Calculated properties

r2SCAN predicts that orthorhombic Sc3Y13 in Amm2 has a bulk modulus of 43 GPa.

r2SCAN predicts that tetragonal SnOs2RuW3Ta2Ti in P4/nmm has a bulk modulus of 270 GPa.

When SrCO3 (Pnma) is measured, the bulk modulus is 64 GPa (Brillouin scattering). PBEsol, Reuss's bound, as under hydrostatic pressure gives strontianite (strontium carbonate) in Pnma a bulk modulus of 60 GPa.

r2SCAN predicts that HfTi2C3 in P-3m1 has a bulk modulus of 253 GPa.

r2SCAN predicts that monoclinic Sn2Cr3Se8 in C2/m has a bulk modulus of 42 GPa.

r2SCAN predicts that trigonal GaIr3Sc2 in P-3m1 has a bulk modulus of 200 GPa.

r2SCAN gives tetragonal Ti2ON in P4/mmm a bulk modulus of 255 GPa.

PBE0 predicts that CsMnBr3 in P63/mmc has a bulk modulus of 12 GPa.

r2SCAN predicts that tetragonal Ir4TaLa2Si3 in P-4m2 has a bulk modulus of 175 GPa.

r2SCAN predicts that hexagonal Nb5Ge3B in P63/mcm has a bulk modulus of 199 GPa.

r2SCAN gives orthorhombic Bi2BaCs in Pmmm a bulk modulus of 16 GPa.

PET-OMat-S (machine-learned potential) gives hexagonal GaZnAu in P-62m a bulk modulus of 67 GPa.

r²SCAN+D4 gives monoclinic GeSiSe3 in P21/c a bulk modulus of 20 GPa.

r²SCAN+rVV10 predicts that tetragonal La5GeTe4 in I4/m has a bulk modulus of 60 GPa.

r2SCAN gives tetragonal In3FeSc4 in P4/mmm a bulk modulus of 74 GPa.

r²SCAN+U predicts that triclinic WFeCa2O6 in P1 has a bulk modulus of 124 GPa.

PBEsol predicts that orthorhombic SnCSi6 in Pmm2 has a bulk modulus of 91 GPa.

r2SCAN gives tetragonal Nb3Ge (niobium-germanium) in P42/n a bulk modulus of 185 GPa.

r2SCAN gives Ni6GaTe2 in I4mm a bulk modulus of 124 GPa.

PBEsol predicts that tetragonal CdAg2GeTe4 in I-42m has a bulk modulus of 47 GPa.

r²SCAN+rVV10 predicts that cubic Nb4ZnSe8 in F-43m has a bulk modulus of 80 GPa.

r2SCAN gives rhombohedral ZrAl2MgN4 in R-3m a bulk modulus of 189 GPa.

r2SCAN gives orthorhombic FeW3Ta4 in Pmmm a bulk modulus of 241 GPa.

r2SCAN predicts that In2SnGeP4 in Fmm2 has a bulk modulus of 56 GPa.